Computed values

Sr$_3$Ga$_3$Ge$_2$TaO$_{14}$ (P321, #150), temperature: 300 K by DFT (r2SCAN) -> median mean free path (MFP) of heat-conducting phonons 11 nm, κ-weighted median phonon speed 2.3 km s⁻¹, κ-weighted median phonon relaxation time 5.1 ps
RbBaPuO$_4$ (I4mm, #107) by DFT (r2SCAN) -> volume per atom 18.5 Å3/atom
interface of In$_{0.25}$Al$_{0.3125}$Ga$_{0.4375}$N with AlN, pseudomorphic on Al$_{0.3125}$Ga$_{0.6875}$N(0001) by HSE06 + SOC -> barrier height for electrons going from In$_{0.25}$Al$_{0.3125}$Ga$_{0.4375}$N to AlN 1.75 eV, theoretical energy gap of In$_{0.25}$Al$_{0.3125}$Ga$_{0.4375}$N 2.90 eV, theoretical energy gap of AlN 5.25 eV
TiCo$_4$Ga$_3$ (I4/mmm, #139) by DFT (r2SCAN) -> optical reflectivity R at 450 nm 52 %, optical reflectivity R at 550 nm 50 %, optical reflectivity R at 633 nm 48 %, optical reflectivity R at 650 nm 47 %
Ag$_3$BiSe$_4$ (I$\bar{4}$2m, #121) by PBEsol + SOC -> ħω_p 2.4 eV, rms Fermi velocity √⟨v_F²⟩ 0.34 ×10⁶ m/s, spin-summed Fermi-level DOS 0.50 per eV per atom, electron-phonon interaction constant λ$_{el}$-ph 0.60, electron-phonon coupling parameter for transport 0.58, phonon energy at 50% of the integrated transport EPC strength λ$_{tr}$ 4.3 meV
Sr3IrGa (Pmmn) by DFT (r2SCAN) -> energy width ΔE of the hyperbolic window 0.00 eV, interband ε$_2$ averaged over 800–2500 nm 23
YCu$_2$GaSi (I4mm, #107) by DFT (r2SCAN) (remark: metallic, and in good metals electrons carry most of the heat) -> K/G 1.86, longitudinal wave speed c$_L$ 5.51 km s⁻¹, shear wave velocity 3.09 km s⁻¹, average sound velocity 3.43 km s⁻¹, Debye temperature θ$_D$ 404 K, glass limit of κ$_{lat}$ 1.0 W/(m·K)
Y$_2$Pt$_4$Ge$_3$Sb (P$\bar{4}$m2, #115) by DFT (r2SCAN) -> theoretical energy gap 0.00 eV
La3ScO6 (R-3) by DFT (r2SCAN) -> crystal density 5.61 g/cm^3, energy relative to competing phases 44 meV per atom, cohesive energy 7.00 eV/atom
KBi2CuS4 (Cmc21), K on Bi's site, site 4a at 0 0.38 0.83 by r²SCAN with HSE06 band edges (remark: further charges may be stable) -> zero-phonon line for electron capture in charge state -1 1.16 eV, relaxation energy for electron capture in charge state -1 0.36 eV, mean energy of the phonons coupled to electron capture by a center of charge -1 22 meV, lower bound on the Huang–Rhys factor S for electron capture in charge state -1 16.1, classical energy barrier to non-radiative electron capture by the defect in charge state -1 0.44 eV, vertical emission energy for radiative electron capture by the -1 state 0.80 eV
MgB7 (Imma), Zn substituting for B (site 1 of 5), 1 in 28 by AM05 -> theoretical widest gap in the density of states around E$_F$ 0.724 eV, theoretical HOMO-LUMO gap 0.000 eV [experiment: undoped MgB7 (Imma): band gap = 1.9 eV (single crystal, UV-vis spectroscopy)]
ZrCo$_2$Si$_2$ (I4/mmm, #139), neutral vacant Si site ($\mathrm{Va_{Si}}$), silicon chemical potential at its upper limit by DFT (r2SCAN) -> formation energy E$_f$ 3.82 eV
ZrSi$_2$(010)/WC(10$\bar{1}$1), lattice match 4 by r²SCAN+rVV10 -> W$_{sep}$ 4.84 J m⁻², minimum distance across the interface d$_{min}$ 2.32 Å, work function of ZrSi$_2$ minus that of WC -0.215 eV
ScCoIr$_2$B$_2$ (Cccm, #66), under biaxial strain of +2% in the (010) plane, other dimensions fixed by HSE03 -> density of states N(E) averaged over approximately E$_F$ ± 0.4 eV 0.293 states/eV per atom, E$_{strained}$ − E$_{unstrained}$ 17.55 meV per atom, average in-plane normal stress (+ tensile, − compressive) 11.25 GPa
Ag$_3$In(IO$_3$)$_6$ (P$\bar{1}$, #2) by DFT (r2SCAN) -> m$_e$* at 7° from c 0.56 m_e, effective mass of electrons at an angle of 20° to [110] 1.9 m_e, effective mass of electrons at an angle of 7° to [1$\bar{1}$0] 2.9 m_e
C$_{14}$H$_{10}$CuO$_4$ (P2$_1$/c, #14) by r²SCAN+rVV10 -> effective mass of holes normal to the (100) plane 2.5 m_e, effective mass of holes in the c direction 30 m_e, hole effective mass along [010] 46 m_e
CaLaIn (P3m1, #156) by DFT (r2SCAN) -> mean Bader effective charge Q$_B$ of Ca 1.22 e, mean Bader effective charge Q$_B$ of La 1.02 e, mean Bader effective charge Q$_B$ of In -2.25 e
La$_5$MgIn$_6$ (Immm, #71) by DFT (r2SCAN) -> real part of the dielectric function at 633 nm -3.5, optical dielectric constant (imaginary part, 633 nm) 27
SrAlSiH (P3m1), at 300 K by DFT (r2SCAN) -> κ$_{ph}$ 9.7 W/(m·K), lattice thermal conductivity κ$_{pure}$ of isotopically pure material 9.9 W/(m·K), lattice thermal conductivity at a grain size of 100 nm 6.1 W/(m·K), thermal diffusivity of the lattice 6.2 mm²/s, volumetric specific heat at constant volume 1.57 MJ/(m³ K), heat-capacity-weighted relative anharmonic linewidth (% of phonon frequency) 0.83
sodium metagallate (Pna2$_1$, #33), vacant O site ($\mathrm{Va_{O}}$), position 4a, x/a = 0.04, y/b = 0.59, z/c = 0.36 by r²SCAN with HSE06 band edges (remark: further charges may be stable) -> (2+/0) charge transition level above the VBM 2.10 eV, (2+/0) charge transition level below the CBM 2.56 eV
CsK$_2$IrH$_6$ (Fm$\bar{3}$m, #225) by hybrid DFT (HSE06) -> theoretical energy gap 4.72 eV
Pb$_2$TiO(SeO$_3$)$_2$ClF (P2$_1$, #4) by DFT (r2SCAN) -> C$_{44}$ 25.6 GPa, C$_{55}$ 24.5 GPa, C$_{66}$ 30.3 GPa, C$_{15}$ 8.0 GPa, C$_{25}$ 5.9 GPa, C$_{35}$ 5.9 GPa
LaRh$_2$Bi$_2$ (P4/nmm, #129) by DFT (r2SCAN) -> net magnetization 0.10 μ_B/atom
W$_2$CrRh$_9$ (P4/mmm, #123) by DFT (r2SCAN) -> C$_{11}$ 439 GPa, C$_{12}$ 189 GPa, C$_{13}$ 191 GPa, C$_{33}$ 431 GPa, C$_{44}$ 192 GPa, C$_{66}$ 206 GPa
Ca$_2$Co$_3$O$_8$ (P6$_3$mc, #186) by r²SCAN+U shifted to the HSE06 gap -> RI (long-wavelength limit) 2.52, high-frequency dielectric constant 6.33, refractive index at 589 nm 2.98, static electronic birefringence 0.378, Δn(589 nm) 0.613, threshold energy for direct absorption of 1 per micrometer 2.16 eV
Sr$_3$Au$_8$ (Immm, #71) by DFT (r2SCAN) -> optical absorption per unit volume of a small spherical particle in water between 400 and 700 nm 27 μm²/μm³, optical absorption per unit volume of a small spherical particle in water between 700 and 1350 nm 8.0 μm²/μm³
HfRuGe (Pnma, #62) by PET-OMat-S (machine-learned potential) -> elastic Debye temperature θ$_D$ 310.2 K
Ba$_2$ScMg$_3$Sn$_4$ (P$\bar{4}$m2, #115) by DFT (r2SCAN) -> density of states at the Fermi energy 0.29 per eV per atom
diamond-cubic carbon, $\mathrm{Zn_{i}}$ migration, net charge 0 by RPA+ on HSE06's orbitals (remark: At the lowest form the closed shell isn't the lowest electronic state; In r2SCAN, at the lowest form, the triplet lies only -0.04 eV from the closed shell before it relaxes, and no path was calculated in it) -> E$_m$ along [1 0 $\bar{1}$] 1.64 eV
KCr(SeO$_4$)$_2$ (C2/m, #12) by DFT (r2SCAN) -> m$_h$* (∥ a) 3.7 m_e, hole effective mass along [010] 8.5 m_e
Ca4MgZn(AsO4)4·4H2O (P-1) by hybrid DFT (HSE06) -> theoretical energy gap 5.85 eV
CaIr$_2$P$_2$ (P3$_2$21, #154) by HSE06 + SOC -> σ/τ (undoped, 300 K) 6.2e-05 ×10¹⁸ per Ω m s, σ/τ (undoped, 600 K) 0.049 ×10¹⁸ per Ω m s, σ/τ (undoped, 900 K) 0.54 ×10¹⁸ per Ω m s